Compound	Symmetry	Theory	Remark	Top optical phonon [cm-1]	experiment
ScInGaN3	P3m1	DFT-PBEsol	without LO-TO splitting	619	-
LiBF4	P3121	DFT (r2SCAN)	without LO-TO splitting	1145	-
double perovskite Ba2YBiO6	Fm-3m	DFT (r2SCAN)	without LO-TO splitting	719	-
delafossite InCuO2	R-3m	DFT-PBEsol	without LO-TO splitting	655	highest zone-centre phonon = 678 cm⁻¹ (3-layer polytype, powder, Raman)